DFT results

AuAgFr2Cl6 in I4/mmm by r2SCAN meta-GGA → electronic band gap at the r2SCAN level without SOC 0.58 eV
Cd deposited on BP(110) by r²SCAN with HSE06 band edges (remark: this method failed a lab check: a barrier's change between two contacts on one III–V crystal; this method failed a lab check: a barrier's change between two nitrides or other such compounds on Si or Ge) → n-type Schottky barrier height 1.30 eV, p-type Schottky barrier height 0.65 eV
CoZnRb6O5 in Cm by r²SCAN+U → ΔE_hull 1 meV/atom, volumetric mass density 4.11 g/cc
a-Ta0.51Al0.31Nb0.18Ox by r²SCAN+rVV10 (remark: a learned potential made the glass) → constant-volume specific heat (harmonic approximation, 100 K) 0.149 J/g·K, constant-volume specific heat (harmonic approximation, 150 K) 0.225 J/g·K, constant-volume specific heat (harmonic approximation, 200 K) 0.287 J/g·K, constant-volume specific heat (harmonic approximation, 250 K) 0.335 J/g·K, constant-volume specific heat (harmonic approximation, 300 K) 0.372 J/g·K, constant-volume specific heat (harmonic approximation, 400 K) 0.422 J/g·K
In2AgNi2 in P4/mbm by r2SCAN meta-GGA → ε′(633 nm) 1.5, imaginary part of the dielectric constant at a wavelength of 633 nm 22
KGaGeO4 in P31c by r2SCAN meta-GGA → magnitude of CQ(Ga) 8.09 MHz, highest Ga NQR frequency 4.04 MHz, Ge-site Vzz 1.11 ×10²¹ V/m², asymmetry parameter of the electric field gradient at Ge 0.00, magnitude of CQ(Ge) 5.27 MHz, highest Ge NQR frequency 0.879 MHz
strontium iron tungstate (Sr2FeWO6) in Fm-3m by LDA+U → density of electronic states g(E) within roughly 0.2 eV on either side of the Fermi level 0.173 states/eV per atom, spin polarization near EF -99.99 %, largest single-site spin moment (m_max) 3.992 μ_B; vs measured: Sr2FeWO6 (P21/c): ordered moment = 3.86 μB (for Fe, 10 K, neutron powder diffraction)
RuNpMgO6 in P2_1 by r2SCAN meta-GGA → maximum local moment m_max 1.01 μ_B, magnetization 0.00 T
Y2Zn5Ga3 in Ibam by r2SCAN meta-GGA → Y-site Vzz 4.12 ×10²¹ V/m², asymmetry parameter of the electric field gradient at Y 0.08
anatase-type zirconia by HSE06+BSE → lowest direct exciton binding energy 0.608 eV, energy of the lowest optically active exciton 5.191 eV, index of refraction n at a wavelength of 589 nm accounting for electron-hole attraction 2.105; vs measured: ZrO2 (phase not stated): refractive index = 2.2 (average index)
NiCr3S6 in R-3, at 300 K by r2SCAN meta-GGA → phonon frequency at which cumulative κ_lat reaches 50% of the total 69 1/cm, phonon frequency at which cumulative κ_lat reaches 90% of the total 138 1/cm
CuCsSe in Cmcm, +2.4% uniaxial strain along [100], other dimensions held by DFT-LDA → lowest zone-center optical phonon frequency (negative if imaginary) 20.85 1/cm
Bi2Sr3BaO in I4mm, at 300 K by r²SCAN+rVV10 → phonon frequency at which cumulative κ_lat reaches 50% of the total 41 1/cm, phonon frequency at which cumulative κ_lat reaches 90% of the total 114 1/cm
GaCdCuS3 in Cm, p-type conduction by r²SCAN with spin–orbit coupling (remark: The undoped crystal's own electrons and holes change the coefficient by 10 μV/K or more up to 10¹⁸ per cm³ at 600 K and up to 10¹⁹ at 900 K, and the second set's often at heavier doping and lower temperature too. Those values, of which some even have their sign reversed, hang on the gap, and on giving electrons and holes the same relaxation time. r2SCAN usually makes a gap too narrow. HSE06 gives these bands a gap of 1.42 eV) → thermopower at 600 K for a doping level of 1e+18 cm⁻³ 512 μV/K, thermopower at 600 K for a doping level of 1e+19 cm⁻³ 454 μV/K, thermopower at 600 K for a doping level of 1e+20 cm⁻³ 259 μV/K, thermopower at 600 K for a doping level of 1e+21 cm⁻³ 81 μV/K
V3SiC2 in P6_3/mmc by r2SCAN meta-GGA → V 3d partial density of states at the Fermi level per eV per V atom 1.07, Si 3p partial density of states at the Fermi level per eV per Si atom 0.24, C 2p partial density of states at the Fermi level per eV per C atom 0.13
NbCaN2 in R-3m, (10-14) slab by RPBE → N adsorption energy (RPBE) 0.99 eV
Sr3Ga3Ge2TaO14 in P321 by DD-r²SCANH → calculated energy gap 6.96 eV
gadolinium pyrosilicate (Gd2Si2O7) in P2_1/c by r²SCAN and HSE06 → ion-clamped dielectric constant 3.35, ε0 − ε∞ 9.71, refractive index (RI) 1.83, birefringence 0.029, electronic zero-frequency reflectivity R(0) 0.086, electronic dipole polarizability 13.7 Å³ per formula unit
CaCl2·2H2O in Pbcn by r²SCAN+rVV10 → magnitude of CQ(O) 9.09 MHz, highest O NQR frequency 2.51 MHz, Cl-site Vzz -2.13 ×10²¹ V/m², asymmetry parameter of the electric field gradient at Cl 0.61, magnitude of CQ(Cl) 4.20 MHz, highest Cl NQR frequency 2.23 MHz
AlFeKH6 in P312 by r2SCAN meta-GGA → potassium 3p occupation number per atom 6.0, mean energy of the filled potassium 3p states measured from the valence band edge -14.24 eV, iron 3d occupation number per atom 7.2, mean energy of the filled iron 3d states measured from the valence band edge -0.90 eV, aluminum 3p occupation number per atom 1.8, mean energy of the filled aluminum 3p states measured from the valence band edge -4.54 eV
CrMgNaCl6 in P-31c by r²SCAN+U → calculated Eg (direct) 2.89 eV
C12H13N2O8V in P-1 by r²SCAN+rVV10 → Bader partial charge averaged over N sites -1.39 e, Bader partial charge averaged over H sites 0.32 e, Bader partial charge averaged over V sites 2.21 e, Bader partial charge averaged over C sites 0.46 e, Bader partial charge averaged over O sites -1.15 e
NaGd2WO6 in C2/m by r²SCAN+U → n-type DOS effective mass 7.2 m_e, Nc at 300 K 4.9e+20 cm^-3, gap to the next-higher conduction band in the same spin channel 0.03 eV, effective mass of holes 19 m_e, hole density-of-states effective mass 16 m_e, effective density of states in the valence band at 300 K 1.6e+21 cm^-3
Zn2SiO5 in Imm2 by r2SCAN meta-GGA → Zn RMS displacement per axis at 0 K 0.043 Å, Si RMS displacement per axis at 0 K 0.042 Å, O RMS displacement per axis at 0 K 0.061 Å